r2SCAN predicts that Na3Al(PO4)2 (No. 12) has a second-order elastic constant C46 of 20.0 GPa.
r²SCAN+U gives TlNpVCl6 (No. 163) a nearest-neighbour bond length d(V–Cl) of 2.51 Å, a nearest-neighbour bond length d(Np–Cl) of 2.76 Å and a nearest-neighbour bond length d(Tl–Cl) of 3.21 Å.
r2SCAN predicts that tantalum oxyphosphate (TaO(PO4)) (No. 85) has an E_above_hull of 20 meV per atom, a cohesive energy (E_coh) of 6.44 eV atom⁻¹, a volumetric mass density of 5.83 g/cm³ and an E_form (SOC) of -2.789 eV atom⁻¹.
r²SCAN+rVV10 shifted to the HSE06 gap gives BAsSe4 (No. 82) a calculated absorption threshold measured from the band-gap energy of 0.92 eV, a direct absorption onset at α = 10 μm⁻¹ of 2.33 eV, an α at 589 nm (direct transitions only) of 2.1 per μm and an ideal solar cell efficiency for a 0.5 μm thick absorber with direct absorption only of 11.3 %.
r2SCAN gives Mn3CuAl4 (No. 47) a normalized volume derivative of the magnetic moment, (V/M)(dM/dV) of 1.25 and a bulk modulus of 98.0 GPa.
r2SCAN predicts that IrGa2Al6 (No. 189) has a DOS at EF with SOC of 0.26 per eV per atom.
r²SCAN+U+rVV10 gives Rb2HgMnCl6 (No. 225) an E_above_hull of 24 meV per atom, a volumetric mass density of 3.91 g/cm³ and an E_form (SOC) of -1.642 eV atom⁻¹.
HSE06 gives a C self-interstitial paired with a B substitutional on Si in 4H-silicon carbide a binding energy of the complex (B_Si⁻¹ + C_i⁺² -> (B_Si–C_i)⁺¹, positive means attraction) of 4.10 eV, a binding energy of the complex (B_Si⁻¹ + C_i⁺¹ -> (B_Si–C_i)⁰, positive means attraction) of 3.29 eV and a binding energy of the complex (B_Si⁻¹ + C_i⁰ -> (B_Si–C_i)⁻¹, positive means attraction) of 2.17 eV.
When MnUO4 (Imma) is measured, the volume is 13.06 Å³/atom (diffraction). HSE06 gives manganese uranate (MnUO4) (No. 65) a cell volume per atom of 13 Å^3/atom.
HSE06 predicts that Ba3Al3N5 (No. 2) has a calculated minimum direct band gap of 2.94 eV and a calculated band gap in the presence of spin-orbit coupling of 2.80 eV.
r2SCAN predicts that Sr3Zn9Al2 (No. 71) has a CIELAB lightness L* of 85, a CIE a* of 1, a b* of 0.00 and a C* (CIELAB color) of 1.
r2SCAN gives NiPd3Cu6 (No. 11) an electric field gradient (EFG) Vzz at nickel nuclei of -0.96 ×10²¹ V/m², a quadrupole asymmetry parameter for nickel of 0.31, a Ni quadrupolar coupling magnitude of 3.77 MHz and a highest NQR transition frequency for Ni of 1.91 MHz.
r2SCAN predicts that SmPdZn (No. 189) has a C_abs/V of a small sphere in water (400–700 nm) of 21 μm²/μm³ and a C_abs/V of a small sphere in water (700–1350 nm) of 5.8 μm²/μm³.
r2SCAN predicts that Re3B (No. 63) has an occupation n_5d per Re atom of 5.9, a centre of gravity of the occupied Re 5d states with respect to the Fermi energy of -3.78 eV, an occupation n_2p per B atom of 2.6 and a centre of gravity of the occupied B 2p states with respect to the Fermi energy of -5.35 eV.
r²SCAN with HSE06 band edges predicts that an Al self-interstitial in GaAl2N3 (No. 8) (remark: further charges may be stable) has a transition level ε(+1/0) measured from the VBM of 4.32 eV, a donor ionization energy (+1/0) of 0.37 eV, an acceptor ionization energy (0/-1) of 4.41 eV and a transition level ε(0/-1) measured down from the CBM of 0.27 eV.
r²SCAN+rVV10 gives GeF2 (Pnma) (remark: has imaginary modes) a largest imaginary phonon frequency of -58 cm-1, a max. phonon frequency of 618 cm-1 and a maximum ωLO(Γ) of 618 cm-1.
r2SCAN predicts that Fe3Co2Ir4 (No. 12) has a PDOS(EF) of iron 3d orbitals per eV per atom of Fe of 0.55, a PDOS(EF) of cobalt 3d orbitals per eV per atom of Co of 0.74 and a PDOS(EF) of iridium 5d orbitals per eV per atom of Ir of 0.56.
HSE06 predicts that zinc orthostannate (Zn2SnO4) (No. 148) has a cell volume per atom of 13 Å^3/atom.
r2SCAN predicts that Ti3Cu2Zn (P2/m) has a ⟨q_Bader⟩(Ti) of 1.09 e, a ⟨q_Bader⟩(Cu) of -1.14 e and a ⟨q_Bader⟩(Zn) of -0.99 e.
PBEsol predicts that a neutral S-on-Sb antisite (3-fold site) in a sheet of Sb2AsS2 (30-atom supercell) has a work function φ of 3.6 eV.
PBEsol predicts that MgIr2Sn2 (No. 164) (ε_biax = -0.75% in the (11-20) plane) (remark: without LO-TO splitting) has a maximum zone-center phonon frequency (no LO-TO splitting) of 309 cm-1.
r²SCAN with spin–orbit coupling gives electrons in ZnInON (Pmc21) (remark: The undoped crystal's own electrons and holes change the coefficient by 10 μV/K or more up to 10¹⁸ per cm³ at 600 K and up to 10¹⁹ at 900 K, and the second set's often at heavier doping and lower temperature too. Those values hang on the gap, and on giving electrons and holes the same relaxation time. r2SCAN usually makes a gap too narrow. HSE06 gives these bands a gap of 1.10 eV) a 600 K Seebeck coefficient when doped to 1e+18 carriers per cubic centimeter of -123 μV/K and a 600 K Seebeck coefficient when doped to 1e+19 carriers per cubic centimeter of -105 μV/K.
r2SCAN gives SrSc4Pt5 (No. 123) a cell volume per atom of 19 Å^3/atom.
r²SCAN+U, by a search for non-collinear orders predicts that double perovskite Ba2MnMoO6 has a net magnetic moment (non-collinear calculation) of 0.00 μB per formula unit.